First-principles data

crystal	symmetry	system	functional	remark	result	observed
RuSi$_4$P$_4$	P1, triclinic	-	DFT (r2SCAN)	-	net spin moment 0.00 μB/atom	-
CaSbS$_2$I	C2/m, monoclinic	-	hybrid DFT (HSE06)	-	calculated lowest direct bandgap 1.98 eV	-
Hf$_2$SmKO$_6$	Pmc2$_1$, orthorhombic	spin-unpolarized	DFT (r2SCAN)	-	crystallographic density D$_x$ 8.00 g/cm3	-
Pb$_2$SnS$_2$Se	I4/mmm, tetragonal	-	DFT (r2SCAN)	-	crystallographic density D$_x$ 6.969 g/cm3; average nearest-neighbor distance ⟨d$_{NN}$⟩ 2.966 angstrom; unit-cell edge length a 4.235 angstrom; lattice parameter c 17.97 angstrom; average distance from the Sn site to its 6 nearest neighbors 2.975 angstrom	-
SnTh$_2$H$_4$	I4/mcm, tetragonal	-	r2SCAN, harmonic	-	upper edge divided by lower edge of the lowest-frequency gap in the r2SCAN phonon spectrum (set to 1 without a gap) 3.64; r²SCAN maximum phonon frequency ω$_{max}$ 1261 cm⁻¹; min ω$_{opt}$(Γ) (r2SCAN, < 0 if imaginary) 25 cm⁻¹; tin phonon band centre ω$_{av}$ (r2SCAN) 115 cm⁻¹; r2SCAN rms vibrational amplitude of Sn per Cartesian direction at 298 K 0.083 angstrom; r2SCAN rms vibrational amplitude of Sn per Cartesian direction at 0 K 0.0371 angstrom	-
TiHfN$_2$	P4/mmm, tetragonal	vanadium incorporated on the hafnium sublattice, 1 in every 8 substituted	DFT (r2SCAN)	-	electronic density of states near the Fermi level (within about 0.4 eV) 0.390 states/eV per atom	-
Fe7As	Im-3m	transition: Curie	PBE force theorem	-	θ$_{CW}$ (magnetic force theorem) 1817 K; magnon bandwidth from the magnetic force theorem 774 meV; magnon stiffness calculated with the force theorem 248 meV Å²	-
YGa2	P6/mmm	on the lattice of YSi2	DFT (LDA)	-	lowest ω$_{opt}$(Γ) (< 0 if imaginary) 26.02 cm⁻¹	-
orthorhombic Na₄SbVAs₄	I222	-	MS2	doubtful: it includes the strain energy of another functional's geometry	E$_{form}$ -0.33 eV per atom	-
Cu$_2$CaO$_3$	Pmmn, orthorhombic	-	DFT-PBE	-	unit-cell edge length a 4.151 angstrom; lattice parameter b 10.07 angstrom; lattice parameter c 3.660 angstrom; crystallographic density D$_x$ 4.671 g/cm3; average nearest-neighbor distance ⟨d$_{NN}$⟩ 1.943 angstrom; mean nearest-neighbour (NN) distance of calcium for a coordination number of 6 2.396 angstrom	a = 9.946, b = 4.079, c = 3.46 Å (on the paper's own axes)
BiCuO2	P2/c	-	DFT-PBEsol	-	net spin moment 0.00 μB/atom	-
Pb$_4$OSe$_3$	P2$_1$/m, monoclinic	-	r2SCAN+rVV10	-	cell volume per atom 27.4 Å^3/atom	-